With GGA-PBEsol, we obtain for antifluorite Rb2Te (Fm-3m) a density of 3.301 g/cm³, a mean distance to the nearest neighbour of 3.654 Å, a lattice constant a of 8.438 Å and a mean distance from Rb to its 4 nearest neighbours of 3.654 Å. When Rb2Te (Fm-3m) is measured, a = 8.49 Å (powder). When Rb2Te (phase not stated) is measured, the density is 3.62 g/cm³ (pycnometric). Calculations on ZnB28N28 (P321) with r²SCAN+D4 yield a net moment of 0.00 μB/atom. With GGA-PBEsol, we obtain for cubic MgO (Fm-3m, No. 225) a shear modulus (Hill average) of 124.9 GPa, a Young's modulus (Hill average) of 296.4 GPa, an elastic constant C11 of 291.9 GPa, an elastic constant C12 of 90.32 GPa and an elastic constant C44 of 144.2 GPa. In experiments on it, the shear modulus is 130 GPa, the Young's modulus is 310 GPa (NaCl type, polycrystal), the C11 is 289.2 GPa (rock-salt, single crystal, 293 K), the C12 is 95.1 GPa (rock salt, single crystal, 300 K, Brillouin light scattering with XRD) and the C44 is 155 GPa (rocksalt (cubic periclase), single crystal, 300 K, Brillouin light scattering). With GGA-PBEsol, we obtain for Mo2CAl (P-6m2) (on the lattice of Mo2CSi) a resistivity from phonons at 300 K (in the basal plane) of 20.90 μΩ cm, a resistivity from phonons at 300 K (along c) of 67.71 μΩ cm, an electron-phonon coupling constant λ of 0.514 and an electrons' mean free path at 300 K of 4.007 nm. With r²SCAN, we obtain for CsTaS3 (P63mc) a density of 4.74 g/cm³ and a cohesive energy of 4.86 eV/atom. With r²SCAN, we obtain for trigonal RbAgCrO<sub>4</sub> (P31c, No. 159) a net moment of 0.00 μB/atom. Calculations on wurtzite AlN (P63mc) (+2% biaxial strain in the (0001) plane, other dimensions held) with WC yield a mean electron mass of 0.28 m_e. Calculations on rhombohedral ordered Sc<sub>0.5</sub>In<sub>0.5</sub>N (R-3m, No. 166) with GGA-PBEsol yield a lowest optical phonon at the zone centre (negative if imaginary) of 133.4 cm⁻¹, a mean electronic relative permittivity of 9.104, a long-wavelength refractive index (mean over directions) of 3.017 and a birefringence (extraordinary less ordinary index) of -0.077. With r²SCAN, averaged at 300 K, we obtain for TlInS<sub>2</sub>-III a mean hole mass of 0.42 mₑ. Calculations on rock-salt ScN (at 6 GPa) with DFT-LDA yield a volume of 10.6 Å³/atom. Experiment gives ScN (Fm-3m) at ambient pressure a volume of 10.94 Å³/atom (diffraction). With r²SCAN, we obtain for FeTaO4 (P2/c) a volume of 10.9 Å³/atom. Calculations on orthorhombic Zr<sub>3</sub>BiN (Cmcm, No. 63) with r²SCAN yield a density of 8.69 g/cm³, an energy above competing phases of 10 meV/atom, a cohesive energy of 5.84 eV/atom and a states at Fermi level of 0.54 per eV per atom.